Simulation summary

- NaBr(100) (Fm-3m)/K2UO4(001) (I4/mmm) stack: r2SCAN+rVV10 with HSE06 band edges ΔEv (NaBr relative to K2UO4) -0.215 eV, ΔEc (NaBr relative to K2UO4) 1.84 eV
- a-Zr18.18Al18.18O63.64 (at.%), interstitial C atom, mean of the individual site values: DFT (r2SCAN) (remark: the same calculation in HSE06 failed its lab check; a learned potential made the glass) (+4/+3) thermodynamic transition level above the valence band edge 2.69 eV, (+3/+2) thermodynamic transition level above the valence band edge 1.07 eV, (+2/+1) thermodynamic transition level above the valence band edge 2.64 eV, (+1/0) thermodynamic transition level above the valence band edge 2.55 eV, (0/-1) thermodynamic transition level above the valence band edge 2.72 eV, (-1/-2) thermodynamic transition level above the valence band edge 2.78 eV
- VMgCuO4 [No. 63], interstitial H atom: hybrid DFT (HSE06) (+1/0) thermodynamic transition level above the valence band edge 0.86 eV, (+1/0) thermodynamic transition level below the conduction band edge 1.78 eV
- W2YbLiO8 [No. 13]: BLYP volume 12.9 Å3/atom [measured: volume = 11.82 Å³/atom (diffraction)]
- CaVGe3 [P63/mmc]: DFT (r2SCAN) volume 18.6 Å3/atom
- V3O5F3 [No. 9]: r2SCAN+U shifted to the HSE06 gap computed absorption onset energy minus bandgap 0.14 eV, direct optical absorption onset E_onset at 10 μm⁻¹ 2.53 eV, α at 589 nm (direct transitions only) 0.066 per μm, maximum theoretical PV efficiency for a 0.5-micrometer-thick absorber (direct absorption only) 16.7 %
- Ga4SnS7 [Pc], Sb on Sn's site: r2SCAN with HSE06 band edges zero-phonon line for hole capture in charge state 0 2.24 eV, reorganisation energy λ for hole capture by a centre of charge 0 0.98 eV, average phonon energy ⟨ħω⟩ for hole trapping at a defect of charge 0 21 meV, Huang–Rhys factor S (lower bound, hole capture, q = 0) 47.1, crossing-point barrier for nonradiative multiphonon hole capture by the center in charge state 0 0.41 eV, peak emission energy Eem for hole capture at charge 0 (if radiative) 1.26 eV
- Pt2PdSrGe2 [No. 164]: DFT (r2SCAN) average net Bader charge per Sr atom 1.45 e, average net Bader charge per Pd atom -0.09 e, average net Bader charge per Pt atom -1.01 e, average net Bader charge per Ge atom 0.33 e
- Al2SbAs [No. 115], negative charge carriers (e⁻): HSE06 with spin–orbit coupling absolute Seebeck coefficient S(T = 600 K) at doping level N = 1e+18 cm⁻³ -396 μV K⁻¹, absolute Seebeck coefficient S(T = 600 K) at doping level N = 1e+19 cm⁻³ -214 μV K⁻¹, absolute Seebeck coefficient S(T = 600 K) at doping level N = 1e+20 cm⁻³ -105 μV K⁻¹
- MgBi2O6 [No. 162]: r2SCAN+rVV10 density 7.27 g/cc, energy relative to competing phases 206 meV atom⁻¹, E_coh 3.93 eV/atom
- (100)-oriented In2Au3Pd surface [No. 12], t_film = 5.9 Å: BEEF-vdW electronic density of states near the Fermi level (within about 0.2 eV) 0.287 states/eV per atom
- InBi2Se4 [No. 166]: r2SCAN+rVV10 ε″ (interband, 3 eV) 24, ε″ (interband, 5 eV) 5.0
- MgBa2Sb2 [No. 72]: r2SCAN with spin–orbit coupling magnitude of the valence-band spin splitting 0.00 meV, valence-band spin-splitting strength αv 0.00 eV Å, conduction band spin-splitting energy 0.00 meV, coefficient α of the linear-in-k spin splitting in the conduction band 0.00 eV Å
- SnGaZn11 [No. 12], 119Sn Mössbauer spectrum: DFT (r2SCAN) chemical isomer shift of tin relative to SnO2 or CaSnO3 3.37 mm/s, quadrupole splitting ΔEQ of Sn -0.11 mm/s, Vzz at the Sn nucleus 1.24 ×10²¹ V/m², Sn quadrupolar asymmetry parameter ηQ 0.41
- C13H16N2O6 [No. 2]: r2SCAN+rVV10 effective hole mass 13° away from the [1−10] direction 26 m0
- RbNdTa2O7 [P4/mmm], (102) surface, ending in half a plane of O over O and O: DFT (r2SCAN) (remark: 4f levels left out) computed Eg,surf 2.65 eV
- RbSrSiO4H [No. 4]: DFT (r2SCAN) H–O nearest-neighbor distance 1.01 Å, Si–O nearest-neighbor distance 1.62 Å, Sr–O nearest-neighbor distance 2.46 Å, Rb–O nearest-neighbor distance 2.74 Å
- K2Pd3As [R-3m]: DFT (r2SCAN) Vzz at the K nucleus 1.46 ×10²¹ V/m², K quadrupolar asymmetry parameter ηQ 0.00, K quadrupolar coupling magnitude 2.13 MHz, highest K NQR frequency 1.07 MHz, Vzz at the As nucleus 6.07 ×10²¹ V/m², As quadrupolar asymmetry parameter ηQ 0.00
- CsNa4Hg3F12 [Im-3]: DFT (r2SCAN) Vzz at the Cs nucleus 0.00 ×10²¹ V/m², Vzz at the Na nucleus 0.66 ×10²¹ V/m², Na quadrupolar asymmetry parameter ηQ 0.00, Na quadrupolar coupling magnitude 1.66 MHz, highest Na NQR frequency 0.828 MHz, Vzz at the F nucleus 11.7 ×10²¹ V/m²
- InAsS3 [No. 62], As antisite on the In site, growth conditions most conducive to defect formation: r2SCAN+rVV10 with HSE06 band edges (remark: further charges may be stable) defect formation energy ΔHD,q (q = +2, EF = EV) -0.84 eV, defect formation energy ΔHD,q (q = +1, EF = EV) -0.58 eV, defect formation energy ΔHD,q (q = 0, EF = EV) -0.02 eV
- La2Cu2Zn15 [R-3m]: DFT (r2SCAN) wavelength of the reflectance dip 620 nm, R at the reflectance dip 62 %
- AuPdRhLa [No. 47]: DFT (r2SCAN) Vzz at the Pd nucleus -11.4 ×10²¹ V/m², Pd quadrupolar asymmetry parameter ηQ 0.08, Pd quadrupolar coupling magnitude 182 MHz, highest Pd NQR frequency 54.4 MHz
- ZnPrSbO [No. 129], 600 K: DFT (r2SCAN) lattice thermal conductivity κL of an individual 100 nm crystallite along the a axis 1.9 W m⁻¹ K⁻¹, intragranular κ_lat along the b axis (grain size 100 nm) 1.9 W m⁻¹ K⁻¹, intragranular κ_lat along the c axis (grain size 100 nm) 0.65 W m⁻¹ K⁻¹
- I4/mmm MoSi2(101) on Ia-3 Y2O3(110): r2SCAN+rVV10 shortest nearest-neighbor distance across the interface 1.72 Å, interface dipole potential step ΔV 3.05 eV